Task: estimate the GGA-PBEsol result for spinel ZnGa2O4 (Fd-3m) (-1% uniaxial strain along [111]).
Answer: low-frequency dielectric constant 11.1
As measured, unstrained ZnGa2O4 (Fd-3m) has a static permittivity of 10.5 (microwave Hakki-Coleman resonator).

Q: What does r²SCAN give for CaAg₄ZnIn₂ (R3̄m)?
A: The shear modulus is 11.8 GPa, the modulus of elasticity in tension is 33.1 GPa, the transverse contraction ratio is 0.40, the calculated density is 7.78 g cm⁻³, the bulk modulus (K) is 48.3 GPa and the elastic anisotropy index Aᵁ is 10.

Q: What does GGA-PBEsol give for oxygen-site phosphorus (P_O) (site 2 of 4) in monocalcium aluminate (P2₁/m) (with 3.12% phosphorus)?
A: The total spin magnetic moment of the cell is 1 μ_B and the highest spin magnetic moment among all atomic sites is 0.360 μ_B.

Task: estimate the HSE06 with independent particles, at long wavelengths result for BeZn₃Al₄Sb₄Te₄ (R3m) (wavelength: 248).
Answer: n(0) (HSE06, IPA) 2.85 and static birefringence Δn (HSE06, IPA) 0.008